Calculated properties

- AuGaS2 in I-42d: HSEsol theoretical smallest direct gap 1.012 eV, hole mass (harmonic mean over directions) 0.332 m_e
- ZnO (zinc oxide) in P4_2/mnm, +2.4% [001] uniaxial strain: B1WC theoretical smallest direct gap 2.250 eV; vs observed: unstrained ZnO (wurtzite, P63mc): band gap 3.2 eV
- MgZn4Se4Te in Imm2, at the lattice parameters of CdZn4Se4Te: PBE0 theoretical smallest direct gap 2.728 eV
- LiLa2AuO2S2 in P-4m2: r2SCAN theoretical smallest direct gap 1.781 eV
- PbCd2Te3 in Cc: HISS+SOC theoretical smallest direct gap 1.860 eV, hole mass (harmonic mean over directions) 0.578 m_e
- CdZrSi2O7 in C2: optB86b-vdW theoretical smallest direct gap 3.835 eV
- SbF3 in Fm-3m: r2SCAN theoretical smallest direct gap 4.074 eV
- Zr2Sn2S5Se3 in P3m1: TPSSh theoretical smallest direct gap 1.891 eV
- Ag3SO4F in P-43m, at the lattice parameters of Ag3SeO4F: optPBE-vdW theoretical smallest direct gap 1.808 eV
- wurtzite ZnTe in P63mc: BLYP theoretical smallest direct gap 0.973 eV; vs observed: ZnTe (P63mc): band gap 2.3 eV (nanostructure, micro-photoluminescence of single nanowires at room temperature)
- Cd4MgS4Se in R3m: HSE06 theoretical smallest direct gap 1.843 eV
- SrBr3 in P-1: SOGGA11-X theoretical smallest direct gap 4.285 eV